First-principles data

According to r²SCAN, Ba₁₄AgTl₆F₄₆ (space group P-3) has an E_f of -3.36 eV atom⁻¹.
At the GGA-PBEsol level, CsH (space group Pm-3m) (ε_biax = +2% in the (111) plane) (remark: without LO-TO splitting) shows a maximum zone-center phonon frequency (no LO-TO splitting) of 397 1/cm.
According to r2SCAN+rVV10, GaAs (space group I4/mmm) has a volume per atom of 19.6 Å3/atom. Experimentally, GaAs (F-43m) has a volume of 22.59 Å³/atom (diffraction).
According to rSCAN, InSbTeSSe (space group Pm) has a directionally averaged hole effective mass (harmonic mean) of 0.486 m0.
At the r2SCAN+rVV10 level, MgTe (space group F-43m) shows a bulk modulus of 39 GPa.
According to r2SCAN+rVV10 with HSE06 band edges, the Zn (0001)/monolayer WSi₂N₄ junction (remark: this method failed a lab check: a barrier's change between two contacts, against spectra) has an n-type Schottky barrier height of 0.962 eV and a p-type Schottky barrier height of 1.732 eV.
At the r²SCAN level, WB₂ (space group Pmmn) shows a density of states within about 0.2 eV of the Fermi energy of 0.149 states/eV per atom, a direction-averaged Drude plasma frequency of 4.477 eV and an orientation-averaged ρλ product of 18.86 10⁻¹⁶ Ω m².
At the r2SCAN with HSE06 band edges level, substitutional S on the O site in V₂O₁₁Se₂ (space group C2/c) (8f site at (0.1, 0.11, 0.62)) (remark: further charges may be stable) shows a zero-phonon line energy E_ZPL for capture of an electron by the defect with charge +1 of 1.99 eV, a reorganisation energy λ for electron capture by a centre of charge +1 of 0.70 eV, an average phonon energy for electron capture in charge state +1 of 62 meV, a lower bound to the Huang-Rhys S factor for electron capture at a centre in charge state +1 of 11.3, a classical CC-diagram barrier to nonradiative electron trapping by a defect of charge +1 of 0.59 eV and an Eem (radiative e⁻ capture, initial charge +1) of 1.29 eV.